Within r²SCAN+rVV10, Ge2PtS6 [C2/m] is found to have a VRH shear modulus G of 29.01 GPa, an isotropic Young's modulus in the Voigt–Reuss–Hill (VRH) scheme of 71.13 GPa and a VRH Poisson's ratio of 0.226.

CuAl2-type Cr2B (at 3 GPa) was studied in PBEsol, where its volume per atom equals 9.0 Å^3/atom. In the lab, Cr2B (I4/mcm) at ambient pressure shows a volume of 9.67 Å³/atom (diffraction).

Within r2SCAN, ScTiN2 [P4/nmm] is found to have a shear modulus G of 188 GPa and an E-modulus of 450 GPa.

Within r2SCAN, orthorhombic Mg2CuAu5 [Pbam] is found to have an imaginary part of the dielectric constant due to interband transitions at 0.5 eV of 109, an imaginary part of the dielectric constant due to interband transitions at 0.75 eV of 40, an imaginary part of the dielectric constant due to interband transitions at 1 eV of 19, an imaginary part of the dielectric constant due to interband transitions at 1.25 eV of 10, an imaginary part of the dielectric constant due to interband transitions at 1.5 eV of 6.7 and an imaginary part of the dielectric constant due to interband transitions at 2 eV of 7.8.

Within r2SCAN, orthorhombic YPtZn2 [Cmcm] is found to have a resistivity × MFP, worst axis of 18.2 ×10⁻¹⁶ Ω m².

The (110) surface plane of tetragonal RuIrO4 [I41md] (terminated by 2 O, with RuIr beneath) was studied in r2SCAN, where its local magnetic moment of the topmost Ru atoms equals 1.02 Bohr magnetons.

Within HSE06, the (101) surface plane of orthorhombic Gd5Y3O12 [I212121] (GdO3-terminated, with 2 Gd beneath, from the bulk band edges) is found to have a surface electron affinity χ of 0.23 eV.

tetragonal Zr2Ir3CuSi4 [P-4m2] (+3% biaxial strain in the (001) plane) was studied in optPBE-vdW (remark: doubtful), where its ΔE vs. the undeformed cell equals 9.204 meV per atom.